DFT results

We ran DFT (PBEsol) on MoP (molybdenum phosphide) (space group Pnma, no. 62) and found that its lowest optical phonon at the zone centre (negative if imaginary) is 162.8 cm⁻¹, its mean linear thermal expansion coefficient at 300 K is 6.398 10⁻⁶/K, its mean Grüneisen parameter at 300 K is 1.612, its heat capacity at constant pressure at 300 K is 44.32 J/(mol K) and its entropy at 298.15 K is 45.34 J/(mol K).

We ran r2SCAN meta-GGA on BaPd<sub>2</sub>As<sub>2</sub> (space group P2<sub>1</sub>/m, no. 11) and found that its energy above hull is 16 meV/atom, its cohesive energy is 4.03 eV/atom, its states at Fermi level is 0.54 per eV per atom, its unenhanced Sommerfeld coefficient is 6.40 mJ/(mol K²) and its density is 7.84 g/cm³. In the lab, BaPd2As2 (P4/mmm) shows a Sommerfeld coefficient of 4.79 mJ/(mol K²) (from 0.45 to 5 K, from the heat capacity, on a single crystal).

When BaSrMnS<sub>3</sub> (space group Pnma, no. 62) is calculated with r2SCAN+rVV10, the vibrational entropy (50 K) is 21.6 J/(mol K), the vibrational entropy (100 K) is 69.6 J/(mol K), the vibrational entropy (200 K) is 148.8 J/(mol K), the vibrational entropy (298 K) is 202.8 J/(mol K), the vibrational entropy (600 K) is 303.6 J/(mol K) and the vibrational entropy (1000 K) is 379.2 J/(mol K).

When La<sub>3</sub>Mg<sub>3</sub>PdPt<sub>2</sub> (space group P-62m, no. 189) is calculated with r2SCAN meta-GGA, the energy above hull is 0.0 meV/atom, the cohesive energy is 4.46 eV/atom, the states at Fermi level is 0.75 per eV per atom, the unenhanced Sommerfeld coefficient is 15.93 mJ/(mol K²), the density is 7.67 g/cm³ and the formation energy with spin-orbit coupling is -0.851 eV/atom.

We ran PBEsol+DMFT on MnRh2Al3 (space group P4/mmm) and found that its electronic heat capacity coefficient γ is 52.332 mJ/(mol K²).

We ran r2SCAN meta-GGA on IrIn<sub>5</sub> (space group Pmma, no. 51) and found that its energy above hull is 16 meV/atom, its cohesive energy is 3.36 eV/atom, its states at Fermi level is 0.33 per eV per atom, its unenhanced Sommerfeld coefficient is 4.68 mJ/(mol K²), its density is 9.29 g/cm³ and its formation energy with spin-orbit coupling is -0.174 eV/atom.

We ran PBEsol+DMFT on HfFe2Al (space group Immm) and found that its electronic heat capacity coefficient γ is 25.444 mJ/(mol K²).

We ran r2SCAN meta-GGA on Sr<sub>3</sub>Cu<sub>6</sub>P<sub>5</sub> (space group Pmmn, no. 59) and found that its energy above hull is 51 meV/atom, its cohesive energy is 3.89 eV/atom, its states at Fermi level is 0.33 per eV per atom, its unenhanced Sommerfeld coefficient is 10.9 mJ/(mol K²) and its density is 5.48 g/cm³.

When LaMgGa<sub>3</sub> (space group I-4m2, no. 119) is calculated with r2SCAN meta-GGA, the energy above hull is 5 meV/atom, the cohesive energy is 3.40 eV/atom, the states at Fermi level is 0.46 per eV per atom, the unenhanced Sommerfeld coefficient is 5.40 mJ/(mol K²) and the density is 5.84 g/cm³.

We ran r2SCAN meta-GGA on LaYMn<sub>4</sub>Si<sub>4</sub> (space group P4/mmm, no. 123) and found that its energy above hull is 4 meV/atom, its cohesive energy is 4.59 eV/atom, its states at Fermi level is 0.53 per eV per atom, its unenhanced Sommerfeld coefficient is 12.5 mJ/(mol K²) and its density is 5.26 g/cm³.

When a-Ta-Zr (47 at.% Zr, balance Ta) is calculated with r2SCAN meta-GGA (remark: a learned potential made the glass; some cells are partly ordered), the states at Fermi level is 1 per eV per atom and the bare Sommerfeld coefficient is 2.9 ×10⁻⁴ k_B/K per atom.

When Au2Bi with Zn on 2 of 16 Au sites and In on 2 of 8 Bi sites is calculated with r2SCAN meta-GGA (remark: it fails the test of stability), the volume change on forming from the elements is -7.08 %, the heat of formation is -0.0358 eV/atom and the energy above competing phases is 0.0621 eV/atom.

We ran PBEsol, quasi-harmonic to first order, at constant pressure, with the electrons' part, if any on chalcopyrite copper aluminum ditelluride (CuAlTe2) and found that its heat capacity at constant pressure at 300 K by PBEsol is 94.4 J/(mol K).

We ran r2SCAN meta-GGA on GdRh<sub>5</sub> (space group P6/mmm, no. 191) and found that its energy above hull is 70 meV/atom, its cohesive energy is 5.51 eV/atom, its states at Fermi level is 1.16 per eV per atom, its unenhanced Sommerfeld coefficient is 16.44 mJ/(mol K²) and its density is 11.11 g/cm³.

When BaCu2Sn (space group P63/mmc) is calculated with r2SCAN meta-GGA, the energy above hull is 138 meV/atom, the cohesive energy is 3.56 eV/atom, the states at Fermi level is 0.36 per eV per atom, the unenhanced Sommerfeld coefficient is 3.36 mJ/(mol K²), the density is 6.40 g/cm³ and the formation energy with spin-orbit coupling is -0.285 eV/atom.

We ran r2SCAN+rVV10 on La<sub>3</sub>Te<sub>2</sub>S<sub>2</sub> (space group C2/m, no. 12) and found that its energy above hull is 97 meV/atom, its cohesive energy is 5.52 eV/atom, its states at Fermi level is 0.43 per eV per atom, its unenhanced Sommerfeld coefficient is 7.07 mJ/(mol K²), its density is 5.07 g/cm³ and its formation energy with spin-orbit coupling is -2.115 eV/atom.

We ran r2SCAN+U+rVV10 on VOCl (space group Pmmn) and found that its isochoric heat capacity (50 K) is 10.2 J/(mol K), its isochoric heat capacity (100 K) is 26.4 J/(mol K), its isochoric heat capacity (200 K) is 49.8 J/(mol K), its isochoric heat capacity (298 K) is 60.6 J/(mol K), its isochoric heat capacity (600 K) is 70.8 J/(mol K) and its isochoric heat capacity (1000 K) is 73.2 J/(mol K).

When tetragonal PbTiO3 (space group P4mm) is calculated with r2SCAN meta-GGA, the mean Grüneisen parameter at 300 K is 0.042, the heat capacity at constant pressure at 300 K is 100.65 J/(mol K) and the entropy at 298.15 K is 120.30 J/(mol K). In the lab, it shows a heat capacity of 104.4 J/(mol K) (macedonite, 298.15 K) and a standard entropy of 112 J/(mol K) (298 K).

When YIrCu (space group Imma, no. 74) is calculated with r2SCAN meta-GGA, the energy above hull is 3 meV/atom, the cohesive energy is 5.65 eV/atom, the states at Fermi level is 0.47 per eV per atom, the unenhanced Sommerfeld coefficient is 3.36 mJ/(mol K²), the density is 11.23 g/cm³ and the formation energy with spin-orbit coupling is -0.600 eV/atom.

When pure PtAl is calculated with r2SCAN meta-GGA, the volume change on forming from the elements is -7.00 %, the heat of formation is -214 kJ/mol and the energy above competing phases is -15.8 kJ/mol.

We ran PBEsol+DMFT on WCr<sub>2</sub>O<sub>8</sub> (space group P-3m1, no. 164) (fixed WMo<sub>2</sub>O<sub>8</sub> cell) and found that its electronic heat capacity coefficient γ is 12.42 mJ/(mol K²).

When doubly substituted Cu<sub>9</sub>In<sub>4</sub> (Cu → Fe at 4 of 36 Cu sites, In → Sn at 2 of 16 In sites) is calculated with r2SCAN meta-GGA (remark: it fails the test of stability), the volume change on forming from the elements is -9.16 %, the heat of formation is 0.0364 eV/atom and the energy above competing phases is 0.072 eV/atom.

When Ta<sub>3</sub>CrW<sub>2</sub>C<sub>3</sub> (space group P3m1, no. 156) is calculated with PBEsol+DMFT, the electronic heat capacity coefficient γ is 9.756 mJ/(mol K²).

We ran r2SCAN meta-GGA on La<sub>2</sub>YAg<sub>2</sub> (space group P4/mbm, no. 127) and found that its energy above hull is 42 meV/atom, its cohesive energy is 3.74 eV/atom, its states at Fermi level is 1.15 per eV per atom, its unenhanced Sommerfeld coefficient is 13.55 mJ/(mol K²) and its density is 6.63 g/cm³.

When Sr<sub>2</sub>MgAg<sub>7</sub> (space group P-4m2, no. 115) is calculated with r2SCAN meta-GGA, the energy above hull is 66 meV/atom, the cohesive energy is 2.70 eV/atom, the states at Fermi level is 0.45 per eV per atom, the unenhanced Sommerfeld coefficient is 10.7 mJ/(mol K²) and the density is 6.78 g/cm³.

We ran r2SCAN+U on LaNiB3O7 (space group Cmme) and found that its isochoric heat capacity (50 K) is 16 J/(mol K), its isochoric heat capacity (100 K) is 52 J/(mol K), its isochoric heat capacity (200 K) is 120 J/(mol K), its isochoric heat capacity (298 K) is 173 J/(mol K), its isochoric heat capacity (600 K) is 251 J/(mol K) and its isochoric heat capacity (1000 K) is 280 J/(mol K).

When non-crystalline HZO (Zr:Hf = 79:21) is calculated with r2SCAN+rVV10 (remark: a learned potential made the glass), the vibrational entropy at 300 K is 2.30 k_B per atom and the zero-point energy is 68.0 meV/atom.

When Sr<sub>2</sub>Pd<sub>2</sub>Ga (space group C2/c, no. 15) is calculated with r2SCAN meta-GGA, the energy above hull is 0.0 meV/atom, the cohesive energy is 3.64 eV/atom, the states at Fermi level is 0.23 per eV per atom, the unenhanced Sommerfeld coefficient is 2.65 mJ/(mol K²) and the density is 6.34 g/cm³.

When TaMo<sub>2</sub> (space group Fd-3m, no. 227) is calculated with PBEsol+DMFT, the electronic heat capacity coefficient γ is 8.985 mJ/(mol K²).

When Ba2Pd2Cu15 (space group R-3m) is calculated with r2SCAN meta-GGA, the energy above hull is 100 meV/atom, the cohesive energy is 3.74 eV/atom, the states at Fermi level is 0.30 per eV per atom, the unenhanced Sommerfeld coefficient is 13.5 mJ/(mol K²) and the density is 8.41 g/cm³.

When Ag<sub>13</sub>Al<sub>3</sub> (space group Amm2, no. 38) is calculated with r2SCAN meta-GGA, the energy above hull is 35 meV/atom, the cohesive energy is 3.03 eV/atom, the states at Fermi level is 0.29 per eV per atom, the unenhanced Sommerfeld coefficient is 11.0 mJ/(mol K²) and the density is 9.14 g/cm³.

When LiAg2VO4 (space group I-4) is calculated with r2SCAN meta-GGA, the vibrational entropy (50 K) is 40.8 J/(mol K), the vibrational entropy (100 K) is 85.6 J/(mol K), the vibrational entropy (200 K) is 160.0 J/(mol K), the vibrational entropy (298 K) is 216.8 J/(mol K), the vibrational entropy (600 K) is 338.4 J/(mol K) and the vibrational entropy (1000 K) is 435.2 J/(mol K).